DFT results

Rb₈Sb₂Se (space group Immm, no. 71)
functional: HSE06
calculated band gap: 0.94 eV

PtCu₄Si (space group C2/m, no. 12)
functional: r2SCAN
density of states at the Fermi energy including spin-orbit interaction: 0.34 per eV per atom
cohesive energy per atom with spin-orbit coupling (SOC): 4.40 eV per atom

Sc₄Bi₃Se (space group Cmmm, no. 65)
functional: r²SCAN+rVV10
calculated band gap: 0.00 eV

TiNbMo₄ (space group Cmmm, no. 65)
functional: r2SCAN
interband contribution to ε_2 at 0.5 eV: 58
interband contribution to ε_2 at 0.75 eV: 47
interband contribution to ε_2 at 1 eV: 47
interband contribution to ε_2 at 1.25 eV: 43
interband contribution to ε_2 at 1.5 eV: 34
interband contribution to ε_2 at 2 eV: 28

TiCoIn (space group Cmcm)
functional: r2SCAN
max. atomic-sphere spin moment m_s: 0.88 μ_B

Na2Np2O7 (space group P21/c)
functional: r²SCAN+U
energy above the ground-state hull: 5 meV atom⁻¹
mass density: 6.63 g/cm^3

chalcopyrite silver aluminum disulfide
functional: HSE06
calculated direct band gap: 3.16 eV
mass density: 3.86 g/cm^3
ΔE vs. competing phases: -93 meV atom⁻¹
experiment: band gap 3.13 eV (single crystal, room-temperature gap), density 3.94 g/cm³ (chalcopyrite)

rutile zinc(II) fluoride (space group P4₂/mnm, no. 136), Li at an interstitial site (Liᵢ), growth conditions giving the lowest defect formation energy
functional: r²SCAN with HSE06 band edges
formation energy at the VBM for charge state +1: -3.82 eV
formation energy at the VBM for charge state 0: 2.22 eV

Li₂Nb₂SeS₃ (space group P3m1, no. 156)
functional: r²SCAN shifted to the HSE06 gap
calculated offset of the absorption onset above the band gap: 0.69 eV
absorption threshold for vertical transitions at α = 10 μm⁻¹: 1.90 eV
α at 589 nm (direct transitions only): 20 per μm
maximum theoretical PV efficiency for a 0.5-micrometer-thick absorber (direct absorption only): 14.8 %

Rb10O3Br4 (space group I4/mmm)
functional: r²SCAN+rVV10
splitting of the top two valence bands: 0.00 eV

SiC₂N₄(110)/cubic PbTiO₃(110) heterojunction
functional: r²SCAN+rVV10 with HSE06 band edges
band offset VBM(SiC₂N₄) − VBM(PbTiO₃): -0.43 eV
band offset CBM(SiC₂N₄) − CBM(PbTiO₃): 2.42 eV

hexagonal MoS₂(0001)/YTaO₄(001) heterojunction
functional: r²SCAN+rVV10 with HSE06 band edges
band offset VBM(MoS₂) − VBM(YTaO₄): 2.96 eV
band offset CBM(MoS₂) − CBM(YTaO₄): -1.23 eV

Mg₁₂Ga₆Sn (space group R-3, no. 148)
functional: r2SCAN
EFG tensor eigenvalue V_zz for Ga: 2.96 ×10²¹ V/m²
EFG asymmetry (Ga): 0.89
absolute value of eQV_zz/h at the gallium nucleus: 12.2 MHz
highest NQR transition frequency for Ga: 6.87 MHz
EFG tensor eigenvalue V_zz for Sn: -2.35 ×10²¹ V/m²
EFG asymmetry (Sn): 0.00

rutile NbO2 (space group P42/mnm)
functional: MS-PBEl
density of states N(E) averaged over approximately E_F ± 0.2 eV: 0.439 states/eV per atom

Sr₆CaMg (space group I4/mmm, no. 139)
functional: r2SCAN
unscreened plasma frequency: 2.64 eV
RMS Fermi velocity: 3.83 ×10⁵ m/s
product of resistivity and mean free path: 30.0 ×10⁻¹⁶ Ω m²
smallest principal plasma frequency: 2.56 eV
max. plasma freq.: 2.79 eV
resistivity × MFP along the best axis: 27.2 ×10⁻¹⁶ Ω m²

C12H25Cl3CuN4 (space group R3)
functional: r²SCAN+rVV10
VB effective density of states at 300 K: 5e+20 cm^-3
E(VB) − E(VB−1) in the spin channel of the valence-band maximum: 0.45 eV
absolute VBM↑–VBM↓ separation: 0.15 eV